We ran r²SCAN on ZnO in P63mc and found that its number of electrons in occupied 3d states per Zn atom is 9.9, its centre of gravity of the occupied Zn 3d states with respect to the top of the valence band is -4.63 eV, its number of electrons in occupied 2p states per O atom is 5.4 and its centre of gravity of the occupied O 2p states with respect to the top of the valence band is -3.14 eV.
We ran r²SCAN on Y2Hf2Ni3 in R-3m and found that its heat of formation is -0.3 eV/atom.
We ran HSE06 on GaMg2SbTe2 in P3m1 and found that its calculated smallest direct band-gap energy Eg,dir is 1.18 eV.
When Au5Zr3 in P4/mmm is calculated with r²SCAN, the C_abs/V of a small sphere in water (400–700 nm) is 14 μm²/μm³ and the C_abs/V of a small sphere in water (700–1350 nm) is 5.2 μm²/μm³.
When EuKRb2Cl6 in R-3m is calculated with r2SCAN+rVV10, the electron band mass is 18.00 m_0.
When the Ag(Ir) alloy at 800 K is calculated with r²SCAN, the Gibbs energy of GB segregation is -0.00700 eV, the segregation energy at the most favourable site is -0.012 eV and the excess volume per solute atom is -4.50 Å³.
When GaInN2 in I-42d is calculated with r2SCAN+SOC (remark: The undoped crystal's own electrons and holes change the coefficient by 10 μV/K or more up to 10¹⁹ per cm³ at 900 K, and the second set's often at heavier doping and lower temperature too. Those values hang on the gap, and on giving electrons and holes the same relaxation time. r2SCAN usually makes a gap too narrow. HSE06 gives these bands a gap of 1.50 eV), the S_undoped(600 K) with DOS scattering is -596 uV/K and the S_undoped(900 K) with DOS scattering is -373 uV/K.
We ran PBEsol on SnNiLaGe in Cmcm and found that its N(E) within ~0.4 eV of EF is 0.430 states/eV per atom.
When Zn7CaO8 in P3m1 is calculated with r2SCAN shifted to the HSE06 gap, the refractive index in the long-wavelength limit is 1.92, the clamped-ion dielectric permittivity ε(∞) is 3.67, the refractive index n (λ = 589 nm) is 1.99, the optical anisotropy Δn in the long-wavelength limit is 0.007, the birefringence at 589 nm is 0.009 and the Abbe value is 11.
When Al7Ru in Fmmm is calculated with r²SCAN, the volumetric mass density is 4.024 g cm⁻³, the mean nearest-neighbor separation is 2.733 Å, the lattice parameter a is 5.484 Å, the lattice parameter b is 7.799 Å, the unit-cell parameter c is 11.19 Å and the mean Ru-site bond distance (CN = 12) is 2.743 Å.
We ran r2SCAN+U on clinopyroxene CrNaGe2O6 (600 K) and found that its frequency at 50% cumulative lattice thermal conductivity is 70 cm-1 and its frequency at 90% cumulative lattice thermal conductivity is 282 cm-1.
When Co4Ca2B4ON in Cmmm (uniaxial ε_[100] = +2.4%, ε⊥ = 0) is calculated with r2SCAN+rVV10, the N(E) within ~0.4 eV of EF is 0.515 states/eV per atom, the total energy per atom referenced to zero strain is 6.519 meV/atom and the uniaxial stress (tension positive) is 8.161 GPa.
We ran r²SCAN on CoV2B2 in P4/mbm and found that its spontaneous magnetization is 0.60 T and its spin polarization of the density of states at the Fermi level is 12 %.
When Ga2CaO4 (Pna21) is measured, the volume is 12.69 Å³/atom (diffraction). When Ga2CaO4 in Pna21 is calculated with PBE, the atomic volume is 14 Å³/atom.
We ran HSE06+SOC on electron carriers in RhAsTe in P213 and found that its Seebeck coefficient α for a doping density of 1e+18/cm³ at 300 K is -649 uV/K, its Seebeck coefficient α for a doping density of 1e+19/cm³ at 300 K is -451 uV/K, its Seebeck coefficient α for a doping density of 1e+20/cm³ at 300 K is -256 uV/K and its Seebeck coefficient α for a doping density of 1e+21/cm³ at 300 K is -94 uV/K.
We ran r2SCAN+rVV10 on orthorhombic YFeO3(001) deposited on tetragonal MgF2(100) and found that its work of separation W_sep is 1.81 J/m2, its minimum distance across the interface d_min is 2.01 Å and its interface dipole potential step ΔV is -1.67 eV.
We ran r²SCAN on GaPtNd in Pnma and found that its Vzz(Ga) is 5.87 ×10²¹ V/m², its ηQ(Ga) is 0.25, its magnitude of e²qQ/h at the Ga site is 24.3 MHz and its max. NQR freq. (Ga) is 12.3 MHz.
When C40 CrSi2 (-3% equibiaxial strain in (0001), other strain components zero) is calculated with HSE06, the frequency of the lowest Γ-point optical mode (negative values denote imaginary frequencies) is 229.1 cm-1.
We ran r2SCAN+rVV10 with HSE06 band edges on Sn on In's site in YSc2In3Se6 in C2/m (site 2d at 0 0.5 0.5, in the growth that favours it most) (remark: further charges may be stable) and found that its formation energy at the VBM for charge state +1 is 1.15 eV, its formation energy at the VBM for charge state 0 is 1.41 eV, its formation energy at the VBM for charge state -1 is 1.59 eV, its formation energy at the VBM for charge state -2 is 1.90 eV and its formation energy at the VBM for charge state -3 is 2.21 eV.
When Sn4Rh2Ba3 in C2/m is calculated with r²SCAN, the Vzz(Rh) is 4.57 ×10²¹ V/m² and the ηQ(Rh) is 0.31.
When NiMgO2 in P4/mmm (temperature: 300) is calculated with r2SCAN+U (remark: without scattering by spins), the r2SCAN+U BTE mean phonon thermal conductivity at 300 K neglecting phonon-isotope scattering is 48.24 W/(m·K).
We ran r2SCAN+U on Pb2MnHF10 in P-1 and found that its heat of formation is -2.3 eV/atom.
We ran r2SCAN+rVV10 on Cd5I8 in P2/m and found that its calculated bandgap energy is 2.3 eV.
When Cu4RhNi4 in I4/mmm is calculated with r²SCAN, the spontaneous magnetization is 0.34 T and the spin polarization of the density of states at the Fermi level is -52 %.
When Al2Cu4TiSc in P4/mmm is calculated with r²SCAN, the number of electrons in occupied 3d states per Sc atom is 2.1, the normalized first moment of the occupied Sc 3d projected density of states about EF is -2.42 eV, the number of electrons in occupied 3d states per Ti atom is 3.1, the normalized first moment of the occupied Ti 3d projected density of states about EF is -2.21 eV, the number of electrons in occupied 3d states per Cu atom is 9.7 and the normalized first moment of the occupied Cu 3d projected density of states about EF is -3.75 eV.
When SnGaSr2 in Amm2 is calculated with r²SCAN, the Vzz(Ga) is -2.54 ×10²¹ V/m², the ηQ(Ga) is 0.03, the magnitude of e²qQ/h at the Ga site is 10.5 MHz, the max. NQR freq. (Ga) is 5.24 MHz, the Vzz(Sn) is -7.76 ×10²¹ V/m² and the ηQ(Sn) is 0.95.
When AlMgCaPN4 in P31 is calculated with r2SCAN, harmonic, the r2SCAN-calculated lowest optical vibrational frequency at Γ (minus sign for imaginary modes) is 117 cm-1, the highest q = 0 phonon frequency from the analytic part of the r2SCAN dynamical matrix is 1016 cm-1, the lowest cell-doubling phonon frequency (r2SCAN, negative if imaginary) is 68 cm-1, the wavenumber of the largest imaginary mode at the r²SCAN level (written as negative, 0 if absent) is 0 cm-1, the r²SCAN maximum phonon frequency ω_max is 1038 cm-1 and the ⟨ωph⟩ (r2SCAN) is 491 cm-1.
We ran AM05 on Cr2TaZrC4 in R-3m and found that its calculated bandgap energy is 0.0 eV.
When V4LaSr3O12 in I4/m is calculated with r2SCAN+U, the largest local spin moment inside an integration sphere is 0.94 μB and the E(best non-AM order) − E(best AM order) is -36 meV per magnetic atom.
We ran r2SCAN+U on Sr2FeRhO6 in Fm-3m and found that its Vzz(Sr) is 0.00 ×10²¹ V/m², its Vzz(Fe) is 0.00 ×10²¹ V/m², its Vzz(Rh) is 0.00 ×10²¹ V/m², its Vzz(O) is 9.42 ×10²¹ V/m², its ηQ(O) is 0.00 and its magnitude of e²qQ/h at the O site is 5.83 MHz.
We ran r²SCAN on Sn3Si5 in R3m and found that its atomic volume is 25 Å³/atom.
When Ga5CoHf in P4/mmm is calculated with r²SCAN, the ε′(633 nm) is 1.8 and the imaginary part of the relative permittivity at 633 nm is 21.